We ran GGA-PBEsol on La3B2N3 in P2/m and found that its lowest optical vibration at Γ is 78 cm⁻¹, its highest vibration at Γ, without the longitudinal shift is 1250 cm⁻¹ and its root-mean-square frequency of the vibrations is 517 cm⁻¹.
We ran G0W0@r2SCAN on ZnIr$_{2}$S$_{4}$ in Fd$\bar{3}$m (start: r²SCAN) and found that its least direct gap by G0W0 from r2SCAN is 1.83 eV and its excess of the least direct gap over the band gap by G0W0 from r2SCAN is 0.02 eV.
When K$_{2}$PtAs$_{2}$ in Cmcm is calculated with r2SCAN+rVV10, the volume is 27 Å³/atom.
We ran MACE-MPA-0 (machine-learned potential) on the neutral Li interstitial (Li$_\text{i}$) in hexagonal lanthana (30-atom supercell at +1% equibiaxial strain parallel to (0001), O-rich growth conditions) and found that its defect formation energy is 0.6 eV.
We ran HSE on K$_{4}$PtSe$_{5}$ in Pmm2 and found that its calculated band gap is 1.9 eV.
We ran r²SCAN on YbAuSb in F-43m and found that its net moment is 0.0 μB/atom.
We ran rVV10 on orthorhombic tin monosulfide in Pnma (-1.2% equibiaxial strain in (100)) and found that its lowest optical phonon at the zone centre (negative if imaginary) is 34.65 cm⁻¹.
When CsLaPo$_{2}$ in R3m is calculated with HSEsol, the energy of formation is -1.5 eV/atom.
When AuCu3-type LuGa$_{3}$ is calculated with r2SCAN, for the best-conducting or the mean polarisation, the energy of the lowest plasmon for the best-conducting or the mean polarisation is 14.63 eV.
We ran r²SCAN on EuRu$_{4}$P$_{12}$ in Im$\bar{3}$ and found that its largest atomic moment is 6.65 μB, its magnetisation is 0.30 T, its size of the spin polarisation at Fermi level is 50 % and its lead of parallel spins over the best other order is 7 meV per magnetic atom. Measurements on it find a saturation moment per atom of 0.253 μB (filled skutterudite, 5 K, at 5 T, only about 60% of Eu orders, impurity phases suspected).
When HfNbC$_{2}$ in P$\bar{3}$m1 is calculated with r²SCAN, the lowest optical phonon at the zone centre (negative if imaginary) is 48.65 cm⁻¹.
We ran PET-MAD-S 1.6 (machine-learned potential) on triniobium tin in Pm$\bar{3}$m and found that its volume is 19 Å³/atom. In the lab, Nb3Sn (Pm-3n) shows a volume of 18.33 Å³/atom (diffraction).
When Li2CdI4 in R3m is calculated with HSE, the calculated band gap is 2.2 eV.
We ran HSE on BaAl$_{2}$Se$_{4}$ in Cccm and found that its energy of formation is -1.5 eV/atom.
We ran HSE on AlSCl in P3m1 and found that its calculated band gap is 4.9 eV.
When AuSn$_{4}$ in P4/mcc is calculated with GGA-PBE, the net moment is 0.0 μB/atom.
When Ba$_{2}$Ca$_{2}$CTe$_{2}$ in I4/mmm is calculated with r2SCAN+rVV10, the net moment is 0.0 μB/atom.
We ran RPBE energies in a Boltzmann average over cells with 0 to 3 CO on the Pt$_{3}$Pd/Ir(111) slab strained by +0.8% and held at 90 °C and found that its CO coverage is 0.25 ML.
When ordered Sc$_{0.5}$Al$_{0.5}$N in P4/mmm (+1% [100] uniaxial strain) is calculated with B3LYP, the calculated band gap is 2.3 eV.
When diamond (carbon) (P = 10 GPa) is calculated with DFT-LDA, the volume is 5 Å³/atom. Experiment gives C (Fd-3m) at ambient pressure a volume of 5.67 Å³/atom (323 K, diffraction).
We ran r2SCAN+rVV10 on KHgP in P6$_{3}$/mmc and found that its density is 5.56 g/cm³, its cohesive energy is 2.12 eV/atom and its states at Fermi level is 0.017 per eV per atom.
When MgSiSe$_{3}$ in I$\bar{4}$2d is calculated with r2SCAN+rVV10, the density is 3.71 g/cm³ and the cohesive energy is 3.80 eV/atom.
When RbTlAu2Br6 in Cm (no spin) is calculated with r2SCAN+rVV10, the density is 6.06 g/cm³ and the cohesive energy is 2.70 eV/atom.
When 2H-tin disulfide (-1.6% equibiaxial strain in (0001)) is calculated with PBE+D3, the energy relative to the unstrained cell is 5.354 meV/atom and the mean in-plane stress, positive in tension is -2.304 GPa.